Formula; Symmetry; Case; Method; Theoretical E_gap [eV]; observed
WMoS4; P-6m2; -1% uniaxial strain along [11-20]; revPBE0; 2.13; unstrained WMoS4 (alloy, P63/mmc): band gap = 1.4 eV (photoluminescence at ambient conditions)
Ag3Br4Rb; I-42m; -; DFT-HSE06; 1.96; -
Ca4ClIN2; R-3m; -1.2% biaxial strain parallel to (11-20); DD-RSH-CAM+SOC; 3.82; -
Cd31PoSe24S8; Cm; -; HSEsol; 1.01; -
BaO6Te2; Cmcm; start: r²SCAN; GW (G0W0@r2SCAN); 4.10; -
AlAsMgO5; C2/c; -; DFT-HSE06; 4.51; -
H4MgRb2; I4/mmm; -; DD-RSH-CAM; 5.79; -
Mn6O11Sr; Cmc2_1; -; DFT-HSE06; 1.62; -
Ni3CuIn2; P3m1; -; DFT-HSE06; 0.00; -
As2GeZn; R3m; -; DFT-HSE06; 0.00; As2GeZn (chalcopyrite, I-42d): band gap = 1.15 eV (at Γ)
Zr2Se3Te; Cc; sheet, 2 layers; r2SCAN+rVV10; 0.36; -
Co8MoNb2W; P3m1; -; DFT-HSE06; 0.00; -
O7Sn2Ta2; Fd-3m; r2SCAN-optimized structure; HSE06 with spin-orbit coupling; 2.26; -
KLiSe; P4/nmm; at 4.5 GPa; PBE0@PBE; 4.93; -
LiCu(SO4)F; C2/c; -; DFT-HSE06; 4.36; -
Li4CoMn3O8; C2/m; -; DFT-HSE06; 1.72; -
Br4Tl2Zn; P2_1/m; -; r2SCAN+rVV10; 3.65; -
BiNi5Sc12; Immm; -; DFT-HSE06; 0.00; -
ZnTiN2; I-42d; -; DD-PBE0; 2.62; -
zinc-blende MgS; -; -; DFT-HSE06; 4.53; -
In2Al3N5; I-4m2; -; TPSS; 1.41; -
GeS4Si3Ti4; I-42m; -; DFT (LDA); 0.00; -
Al5Ba5Sb; P-6m2; -; DFT-r2SCAN; 0.00; -
ClF6K; R-3m; -0.8% biaxial strain parallel to (11-20); DFT-HSE06; 4.44; -